* Sr-Ag-Zn compound Sr$_{5}$Ag$_{5}$Zn$_{2}$ [C2/m, No. 12]: r2SCAN atomic volume 28.8 A^3/atom
* Zr-Au-Ga compound Zr$_{2}$Au$_{3}$Ga [Pmm2, No. 25]: r2SCAN shear modulus 52.1 GPa, Young's modulus (Y) 139 GPa, Poisson's coefficient ν 0.34, calculated density 12.7 g/cm3, bulk modulus 139 GPa, universal anisotropy factor A$_{U}$ 0.48
* Ba$_{3}$SiO [Pnma, No. 62]: r²SCAN and r²SCAN+rVV10 static ε$_{r}$ 34.5
* single-layer MoSSe (S side down) in contact with Pd(100): r²SCAN+rVV10 work of separation without relaxation 1.67 J/m^2, monolayer–substrate separation 2.21 Å, contact work function 5.17 eV, E$_{vac}$(with sheet) − E$_{vac}$(without sheet) -0.713 eV
* hexagonal lithium peroxide, -1.5% strain along the [11$\bar{2}$0] axis, no transverse cell relaxation: mBJ calculated minimum vertical band gap 4.787 eV; vs lab value: unstrained LiO (P63/mmc): optical gap 3.0 eV (powder, 295 K, UV/Vis diffuse reflectance)
* SrZnCo(PO$_{4}$)$_{2}$ [P$\bar{1}$, No. 2]: r²SCAN+U calculated minimum direct energy gap 3.57 eV
* Cu$_{2}$ZnGeTe$_{4}$(100) (I$\bar{4}$) covered by YInO$_{3}$(10$\bar{1}$0) (P6$_{3}$cm): r²SCAN+rVV10 ideal work of separation (W$_{sep}$) 0.653 J/m^2, d$_{min}$ (film–substrate) 1.96 Å, interface dipole Δ -0.896 eV
* Ag2InBS4 [I-4], Co on In's site, in the growth that favours it most: r²SCAN with HSE06 band edges formation energy (E$_{F}$ = E$_{g}$/2) 0.21 eV
* In$_{5}$PSb$_{4}$ [Imm2, No. 44]: PET-MAD-S 1.6 (machine-learned potential) softest optical mode frequency at q = 0 (negative if unstable) 38.14 cm^-1, orientation-averaged phonon thermal conductivity at 300 K 9.396 W m⁻¹ K⁻¹, mean phonon thermal conductivity κ$_{ph}$ at 300 K, excluding phonon-isotope scattering 9.429 W m⁻¹ K⁻¹
* Hf2ZrNiPd3As4 [Pm]: r2SCAN 11 component of the elastic stiffness tensor in Voigt notation 183 GPa, 12 component of the elastic stiffness tensor in Voigt notation 106 GPa, 13 component of the elastic stiffness tensor in Voigt notation 92.3 GPa, 22 component of the elastic stiffness tensor in Voigt notation 213 GPa, 23 component of the elastic stiffness tensor in Voigt notation 113 GPa, 33 component of the elastic stiffness tensor in Voigt notation 242 GPa
* PtS(100) (P4$_{2}$/mmc) on Sr$_{2}$PdO$_{3}$(001) (Immm): r²SCAN+rVV10 with HSE06 band edges VBM of PtS relative to Sr$_{2}$PdO$_{3}$ 0.47 eV, CBM of PtS relative to Sr$_{2}$PdO$_{3}$ 0.01 eV
* CuSnH$_{2}$F$_{8}$ [P$\bar{1}$, No. 2]: HSE06 largest unsigned sphere-projected magnetic moment among copper sites 0.83 μ_B
* cerium thorium plutonium phosphide CeThPu$_{2}$P$_{4}$ [P2/m, No. 10]: r2SCAN d$_{NN}$(Pu–P) 2.88 Å, d$_{NN}$(Th–P) 2.92 Å, d$_{NN}$(Ce–P) 2.93 Å
* Rb$_{2}$GeS$_{3}$ [C2/m, No. 12], (1 1 $\bar{1}$) face: r2SCAN VBM depth below vacuum 4.71 eV
* barium zinc germanide BaZnGe [P6$_{3}$/mmc, No. 194], holes in the valence band: HSE06 with spin–orbit coupling thermoelectric power at 900 K and a carrier density of 1e+18 cm⁻³ -1 μV K⁻¹, thermoelectric power at 900 K and a carrier density of 1e+21 cm⁻³ 38 μV K⁻¹
* scandium tin telluride Sc$_{4}$SnTe$_{4}$ [C2/m, No. 12]: r²SCAN+rVV10 ρ × λ (worst axis) 111 ×10⁻¹⁶ Ω m²
* V-W-Ru compound V$_{2}$WRu [P4/mmm, No. 123]: r2SCAN density of states at the Fermi level with spin-orbit coupling 0.47 per eV per atom, atomisation energy per atom including spin-orbit effects 5.99 eV per atom
* CaAlSnN3 [Cm]: HSE06 net spin moment 0.00 μ_B/atom
* W$_{2}$MoSe$_{3}$STe$_{2}$ [P1, No. 1], ordered, space group P1, 38% unlike pairs: rev-vdW-DF2 relative energy vs. the Cm ordering with 42% heteroatomic pairs -4.061 meV/atom
* non-crystalline Sn-Hf-In-O (cation ratio Sn:Hf:In = 80:15:5): r²SCAN+rVV10 (remark: a learned potential made the glass; this method failed its lab check; its conductivities tend to be low) Allen–Feldman thermal conductivity κ$_{AF}$ at T = 600 K 0.953 W m⁻¹ K⁻¹
* Ta-Pd compound TaPd$_{2}$ [Immm, No. 71]: SCAN+rVV10 (remark: doubtful: it includes the strain energy of another functional's geometry) formation energy -0.49 eV per atom
* Ni-Sn compound NiSn$_{2}$ [Fm$\bar{3}$m, No. 225], (2 1 1) face, nonmagnetic calculation: r2SCAN work function 4.47 eV
* Y-Ir-Au-In compound Y$_{2}$IrAuIn$_{4}$ [Amm2, No. 38]: r2SCAN plasma frequency 3.63 eV, root-mean-square Fermi velocity 5.72 ×10⁵ m/s, λ × ρ$_{0}$ 22.7 ×10⁻¹⁶ Ω m², ħω_p,min 2.69 eV, ħω_p (max) 4.52 eV, resistivity × MFP along the best axis 14.7 ×10⁻¹⁶ Ω m²
* Na4Al3Si3O12I [P-43n]: r2SCAN Al 3p orbital occupancy per atom 0.7, Al 3p-band center vs. VBM (occupied states) -3.73 eV, Si 3p orbital occupancy per atom 0.9, Si 3p-band center vs. VBM (occupied states) -4.25 eV, O 2p orbital occupancy per atom 5.2, O 2p-band center vs. VBM (occupied states) -2.67 eV